Calculated properties

1. Bi1 La1 Pd1 (space group F-43m): optB88-vdW calculated energy band gap 0.2 eV [experimental value: band gap = 0.05 eV (polycrystal, thermal activation of resistivity above room temperature)]
2. La2TiVN5 (space group Cmc21): hybrid DFT (HSE06) calculated energy band gap 1.6 eV
3. Cl4 F2 Rb2 Ta1 (space group C2/m): hybrid DFT (HSE06) calculated energy band gap 2.5 eV
4. O7 Pa2 Ra2 (space group Cmcm): hybrid DFT (HSE06) calculated energy band gap 4.3 eV
5. B1 Ga1 H6 (space group C2/c): hybrid DFT (HSE06) calculated energy band gap 6.2 eV
6. I4 Li2 Pb1 (space group P-1): DFT-PBEsol calculated energy band gap 2.2 eV
7. KCaAsO4·8H2O (space group Amm2): r2SCAN+rVV10 calculated energy band gap 5.0 eV
8. As2 K1 Mg2 Rb1 (space group P4mm): hybrid DFT (HSE06) calculated energy band gap 1.9 eV